MoZrSeTe3 (P3m1), neutral Zr vacancy, vs. pure elements, 24 atoms/cell by SevenNet-0 (machine-learned potential) (remark: doubtful: it includes the strain energy of another functional's geometry) -> E_f 3.4 eV
hexagonal perovskite Ta4Ba5O15 by HSE06, of the electrons alone, at long wavelengths -> double refraction 0.103, refractive index 2.042
Sc3Al (I4/mmm) by DFT-PBEsol -> E_form -0.2 eV/atom
SnPuRbI6 (P312) by r2SCAN+rVV10 -> electron density-of-states effective mass 17 m_0, electron effective density of states (Nc) at 300 K 1.7e+21 per cm³, energy distance to the next-lowest conduction band with the same spin orientation 0.00 eV, exchange splitting between the conduction band minima of the two spin channels 1.69 eV, valence-band density-of-states effective mass 17 m_0, N_v at 300 K 1.8e+21 per cm³
Ni3Sc (P-4m2) by DFT-r2SCAN -> maximum local magnetic moment 0.57 μB, volume magnetization μ_0M 0.15 T, abs((N_↑ − N_↓)/(N_↑ + N_↓)) at E_F 42 %, E(lowest non-FM order) − E(FM) 9 meV per magnetic atom
HfLi2Cs2S4 (C2/m) by DFT-r2SCAN -> magnitude of e²qQ/h at the Li site 0.058 MHz, highest zero-field quadrupole resonance frequency of the Li nuclei 0.030 MHz, zz component of the Hf electric-field-gradient tensor in its principal axis system -15.2 ×10²¹ V/m², Hf quadrupolar asymmetry parameter η_Q 0.62, magnitude of e²qQ/h at the Hf site 1235 MHz, highest zero-field quadrupole resonance frequency of the Hf nuclei 254 MHz
Ge0.875Sn0.125/Si0.0625Ge0.84375Sn0.09375 on Si0.25Ge0.75(001) by HSE06 with spin–orbit coupling -> E_c(Si0.0625Ge0.84375Sn0.09375) - E_c(Ge0.875Sn0.125) 0.0532 eV, E_v(Ge0.875Sn0.125) - E_v(Si0.0625Ge0.84375Sn0.09375) 0.0883 eV, computed bandgap of Si0.0625Ge0.84375Sn0.09375 0.481 eV
FeK3O3 (C2/m) by r2SCAN+U, by a search for non-collinear orders -> net moment μ_net with unconstrained spin directions 0.00 μB per formula unit
YPSe4 (P-1), mobile holes (h⁺) by HSE06 with spin–orbit coupling -> Seebeck coefficient at 600 K and a carrier concentration of 1e+18 cm⁻³ 698 uV/K, Seebeck coefficient at 600 K and a carrier concentration of 1e+19 cm⁻³ 500 uV/K, Seebeck coefficient at 600 K and a carrier concentration of 1e+20 cm⁻³ 303 uV/K, Seebeck coefficient at 600 K and a carrier concentration of 1e+21 cm⁻³ 111 uV/K
Fe3CoNi8 (Cmmm), +0.5% biaxial strain in the (001) plane by mBEEF -> DOS within ~0.4 eV of E_F 0.529 states/eV per atom, spin polarization around the Fermi energy -47.92 %, maximum spin magnetic moment on a single atom 3.108 μB
Ga2PtCo (P4/mmm) by DFT-r2SCAN -> average interband dielectric loss factor ε″ over the 800–2500 nm band 17
Na4Ag2BiP (Amm2) by DFT-HSE06 -> computed minimum direct band gap 1.12 eV, computed E_g (with SOC) 0.88 eV, computed E_g^dir (with SOC) 0.93 eV
ZnCdGeSe4 (I-4), [100] axis strained by +2.4%, remaining dimensions unchanged by DFT-r2SCAN -> lowest optical-branch frequency at the BZ center (negative for an imaginary mode) 64.03 cm⁻¹
Zr4O5N2 (I4cm) by r2SCAN+rVV10 -> computed bandgap 2.8 eV
VMn2Si (Fm-3m), double counting: fixed, bands: pbesol, kelvin: 600 by PBEsol+DMFT at 600 K with a fixed double counting, paramagnetic -> energy gap from paramagnetic DMFT 0.0 eV, m*/m_band (DMFT) 1.44, DMFT-calculated electronic heat capacity coefficient per f.u. 11.3 mJ/(mol K²), largest screened local moment along one axis from paramagnetic DMFT 0.34 μB, largest unscreened (instantaneous) local moment along one axis within DMFT 1.89 μB
Pb3Ag2Br8 (C2/m) by r2SCAN shifted to the HSE06 gap with spin–orbit coupling -> RI at 589 nm (almost normal to the bc plane) 2.28, n (E ∥ b, λ = 589 nm) 2.38, refractive index at 589 nm at 3° to the c axis 2.38
BiRa2Sb3O12 (C2) by DFT-HSE06 -> computed bandgap 3.5 eV
Ga2TeS2 (I4_1md), conduction electrons by r2SCAN with spin–orbit coupling -> Seebeck coefficient at 600 K and a carrier concentration of 1e+18 cm⁻³ -625 uV/K, Seebeck coefficient at 600 K and a carrier concentration of 1e+19 cm⁻³ -427 uV/K, Seebeck coefficient at 600 K and a carrier concentration of 1e+20 cm⁻³ -239 uV/K, Seebeck coefficient at 600 K and a carrier concentration of 1e+21 cm⁻³ -85 uV/K
Sn3AlZr2Gd3 (P6_3/mcm) by PBE+U -> E_form -0.5 eV/atom
GaInCa2Te5 (Cmc2_1) by r2SCAN+rVV10 -> E(VB) − E(VB−1) 0.00 eV
PtNiCa2O6 (P2_1/c), at 300 kelvin by r2SCAN+U (remark: metallic, and in good metals electrons carry most of the heat; the lattice part leaves out scattering by electrons, so may be too high) -> intragrain lattice thermal conductivity along a for a grain size of 100 nm 2.7 W/m·K, κ_L along b in a single 100 nm grain 3.1 W/m·K, lattice thermal conductivity along the c axis within a single 100 nm grain 3.0 W/m·K
ordered Sr0.5Ca0.5Ni2Sn (P-6m2) by DFT-r2SCAN -> CIE L* 74, a* (CIELAB colour) -7, color parameter b* 1, colour coordinate C* (CIELAB) 7
In2Pd13 (P-1) by DFT-r2SCAN -> free-carrier plasma frequency 3.66 eV, rms Fermi velocity ⟨v_F²⟩^(1/2) 2.50 ×10⁵ m/s, λ × ρ_0 12.0 ×10⁻¹⁶ Ω m², minimum plasma energy ħω_p 3.35 eV, highest plasma frequency ω_p in any direction 3.97 eV, ρ_0λ along the best axis 10.2 ×10⁻¹⁶ Ω m²
LaP2 (Fm-3m) by DFT-PBEsol -> V/N 25 Å³ per atom; vs lab value: LaP2 (Cc): volume 22.77 Å³/atom (diffraction)
Rb3PbCl5 (Pnma) by r2SCAN+rVV10 -> zz component of the Pb electric-field-gradient tensor in its principal axis system 4.86 ×10²¹ V/m², Pb quadrupolar asymmetry parameter η_Q 0.80
AlZn3Pt4(101) (I4/mmm), outermost layer Zn, subsurface Pt, Zn, Pt and Zn and, on the other side, outermost layer Pt, subsurface Al by DFT-r2SCAN -> average surface energy of the two slab faces 1.85 J/m^2, average tensile surface stress (τ_11 + τ_22)/2 3.0 N/m
ordered In0.2Al0.8P0.6As0.4 (Imm2), under biaxial strain of -1.2% in the (001) plane by DFT-r2SCAN -> lowest optical-branch frequency at the BZ center (negative for an imaginary mode) 67.83 cm⁻¹
ZnCd2S3 (Imm2) by DFT-r2SCAN -> V/N 23 Å³ per atom
Co9TbSi2 (I4_1/amd) by DFT-r2SCAN -> theoretical density 8.45 g/cm^3
ZrTaOx glass (Zr:Ta = 89:11) by r2SCAN+rVV10 (remark: a learned potential made the glass; this method failed its lab check; its conductivities tend to be low) -> thermal conductivity (Allen-Feldman, 100 K) 0.468 W/m·K, thermal conductivity (Allen-Feldman, 150 K) 0.674 W/m·K, thermal conductivity (Allen-Feldman, 200 K) 0.823 W/m·K, thermal conductivity (Allen-Feldman, 250 K) 0.927 W/m·K, thermal conductivity (Allen-Feldman, 400 K) 1.09 W/m·K, thermal conductivity (Allen-Feldman, 500 K) 1.14 W/m·K
YCeBa2O6 (P2_1/c) by DFT-r2SCAN -> Ba 5d projected DOS at the Fermi level (states/eV per Ba atom) 0.034, Ce 5d projected DOS at the Fermi level (states/eV per Ce atom) 0.012, Ce 4f projected DOS at the Fermi level (states/eV per Ce atom) 0.36, Y 4d projected DOS at the Fermi level (states/eV per Y atom) 0.029, O 2p projected DOS at the Fermi level (states/eV per O atom) 0.74
BaSn(BO3)2 (R-3) by DFT-r2SCAN -> high-frequency dielectric constant 3.04, ε_ion 7.10, refractive index 1.74, double refraction 0.102, reflectance R (hν < E_g) 0.074, electronic polarizability α_e 12.5 Å³ per formula unit